{"compound": "Al3AgLa4", "space_group": "P4/mmm, tetragonal", "method": "r2SCAN meta-GGA", "resistivity × MFP, worst axis [×10⁻¹⁶ Ω m²]": 34.4}
{"compound": "Pb3Li2Cl8", "space_group": "C2/m, monoclinic", "method": "r2SCAN+rVV10", "mean Bader atomic volume of lithium [Å^3]": 3.8, "mean Bader atomic volume of lead [Å^3]": 24.2, "mean Bader atomic volume of chlorine [Å^3]": 34.5}
{"compound": "InBa3Ge", "space_group": "Fmmm, orthorhombic", "method": "r2SCAN meta-GGA", "electric field gradient V_zz at In [×10²¹ V/m²]": -9.11, "(V_xx − V_yy)/V_zz at the In site": 0.24, "In NQCC (absolute value) [MHz]": 170, "highest-frequency In NQR line [MHz]": 28.2, "electric field gradient V_zz at Ge [×10²¹ V/m²]": 12.0, "(V_xx − V_yy)/V_zz at the Ge site": 0.09}
{"compound": "In4Se3S", "space_group": "P63mc, hexagonal", "method": "derived from AMSET without the carriers' screening of phonons (r2SCAN's bands fitted to HSE06's, with spin-orbit coupling), and from the phonons' Boltzmann equation (r2SCAN+rVV10)", "zT_max (n-type, 300 K, calculated κ_lat)": 0.01}
{"compound": "Ag6SrP2", "space_group": "P4/mmm, tetragonal", "method": "r2SCAN meta-GGA", "electric field gradient V_zz at Sr [×10²¹ V/m²]": 1.11, "(V_xx − V_yy)/V_zz at the Sr site": 0.00, "Sr NQCC (absolute value) [MHz]": 8.18, "highest-frequency Sr NQR line [MHz]": 1.36, "electric field gradient V_zz at P [×10²¹ V/m²]": 8.63, "(V_xx − V_yy)/V_zz at the P site": 0.00}
{"compound": "UH2O4", "space_group": "Cmce, orthorhombic", "system": "biaxially strained by +1% in the (100) plane", "method": "DSH", "theoretical bandgap [eV]": 6.0}
{"compound": "In4AsN2P", "space_group": "Cm, monoclinic", "method": "r2SCAN meta-GGA", "volume [Å³ per atom]": 21}
{"compound": "LiZnCl3", "space_group": "Cmc21", "method": "rVV10", "ΔH_f [eV atom⁻¹]": -1.6}
{"compound": "ZnMg3O4", "space_group": "R-3m, rhombohedral", "system": "electrons as charge carriers", "method": "HSE06 + spin-orbit coupling", "peak relaxation-time-normalized power factor at 300 K [×10¹⁰ W/(m K² s)]": 2.5, "peak relaxation-time-normalized power factor at 600 K [×10¹⁰ W/(m K² s)]": 6.8, "peak relaxation-time-normalized power factor at 900 K [×10¹⁰ W/(m K² s)]": 12}
{"compound": "Pb3GeSe4", "space_group": "Pm, monoclinic", "method": "rVV10", "G_H [GPa]": 13.45, "aggregate Young's modulus Y (VRH) [GPa]": 34.62, "highest Γ-point phonon frequency of the simulation cell [cm-1]": 197.1, "E_mix (ref. GeSe and PbSe, both R-3m) [meV atom⁻¹]": 15.54, "Poisson's ratio (Voigt–Reuss–Hill average)": 0.286}
{"compound": "HgCd3SSe2Te", "space_group": "Cm, monoclinic", "method": "rVV10", "remark": "doubtful: it includes the strain energy of another functional's geometry", "E_mix (ref. Cd4SSe2Te and Hg4SSe2Te, both I-42m) [meV atom⁻¹]": 2.514}
{"compound": "CuNi2Zr2(103) slab", "space_group": "Immm, orthorhombic", "system": "non-spin-polarized", "method": "r2SCAN meta-GGA", "surface formation energy [J m-2]": 2.0}
{"compound": "AgCuS", "space_group": "Cmcm", "system": "-1% biaxial strain in the (001) plane", "observed": "unstrained AgCuS (Cmcm): volume = 18.00 Å³/atom (diffraction)", "method": "r2SCAN meta-GGA", "volume [Å³ per atom]": 18}
{"compound": "GeSi2", "space_group": "P-3m1, trigonal", "system": "biaxially strained by -1.5% in the (0001) plane", "method": "GW (G0W0@LDA)", "theoretical E_g^dir [eV]": 1.838}
{"compound": "Ni5P4O16", "space_group": "P-1, triclinic", "method": "HSE06 hybrid DFT", "theoretical bandgap [eV]": 1.3}
{"compound": "PbAgSm", "space_group": "P63mc, hexagonal", "method": "r2SCAN meta-GGA", "PDOS(E_F) of samarium 5d orbitals per eV per atom of Sm": 0.26, "PDOS(E_F) of silver 4d orbitals per eV per atom of Ag": 0.021, "PDOS(E_F) of lead 6s orbitals per eV per atom of Pb": 0.003, "PDOS(E_F) of lead 6p orbitals per eV per atom of Pb": 0.075}